First-principles data

crystal, symmetry, system, theory, remark, result, experimental value
laurite (RuS2), -, -, r2SCAN shifted to the HSE06 gap, -, "linear absorption coefficient (direct transitions, 589 nm) 0.00 per μm; maximum theoretical PV efficiency for a 0.5-micrometer-thick absorber (direct absorption only) 6.2 %", -
"TaSi2/Si(110) Schottky junction, with segregated Er", -, -, r²SCAN, -, areal energy density of the interface 1.18 J m⁻², -
AlV2TiC2, P6_3/mmc, -, MACE-MPA-0 (machine-learned potential), -, B0 211 GPa, -
SrCaRh4Sn4, Cmmm, -, PET-MAD-S 1.6 (machine-learned potential), -, atomic volume 22.3 Å^3/atom, -
C5H5FBrN, P21/m, -, rVV10, doubtful, CBM effective mass 2.56 m_e, -
H3O9NdS2, P2_1/c, -, r2SCAN+rVV10, -, D_calc 3.71 g/cm^3, -
Sm2O2CN2, P-3m1, S_{N} defect, r2SCAN with HSE06 band edges, further charges may be stable; 4f levels left out, (+/0) thermodynamic transition level above the valence band edge 2.92 eV; (+/0) thermodynamic transition level below the conduction band edge 2.13 eV; (0/-) thermodynamic transition level above the valence band edge 2.96 eV; (0/-) thermodynamic transition level below the conduction band edge 2.09 eV, -
ThAsSe, P4/nmm, -, r²SCAN, -, unscreened plasma energy of the conduction electrons 4.95 eV; smallest principal value of unscreened ħω_p 1.16 eV; lowest plasmon energy 17.34 eV; total solar absorptance of an opaque surface 53 %; light transmittance τv of a 10 nm layer 61 %; hyperbolic bandwidth 1.10 eV, -
Pd3Ca2O8, R-3m, temp. 300 K, r²SCAN, -, 50% thermal conductivity accumulation frequency at 100 nm grain size 108 cm⁻¹; 90% thermal conductivity accumulation frequency at 100 nm grain size 275 cm⁻¹, -
C2H7N3O2, P-1, -, HSE06+D3, -, a-axis lattice constant 4.264 Å; lattice parameter b 6.257 Å; c-axis lattice parameter 8.488 Å; D_calc 1.607 g/cm^3; average nearest-neighbour interatomic distance 1.125 Å, "a = 4.345, b = 6.295, c = 8.543 Å (single crystal, 293 K, single-crystal X-ray diffraction, on the paper's own axes)"
TiHgCu2S4, I-42m, "ε_[100] = +2.25%, uniaxial", LDA, -, calculated direct band gap 0.370 eV, -
AuSc3O6, P-1, -, HSE06, -, calculated Eg (direct) 3.71 eV; calculated band gap with SOC 3.61 eV; D_calc 6.22 g/cm^3; formation energy with respect to competing phases 39 meV per atom, -
In3ZnZr2, Cmmm, -, r²SCAN, -, heat of formation -0.40 eV/atom, -
cubic In2ZnS4, Fd-3m, -, r²SCAN, -, electron Fröhlich coupling constant 0.555; electron polaron binding energy Ep 22 meV; electron polaron effective mass 0.17 m_e; effective LO phonon energy ħω_LO 39 meV, -
Co4SrP3, P4/mmm, -, r²SCAN, -, heat of formation -0.71 eV/atom, -
C10H12I2N2, P-1, -, r2SCAN+rVV10, -, 2p-projected electron count per C site in the occupied bands 2.8; band center ε_2p − E_VBM of occupied C states -5.26 eV; 1s-projected electron count per H site in the occupied bands 0.6; band center ε_1s − E_VBM of occupied H states -7.13 eV; 2p-projected electron count per N site in the occupied bands 3.9; band center ε_2p − E_VBM of occupied N states -8.87 eV, -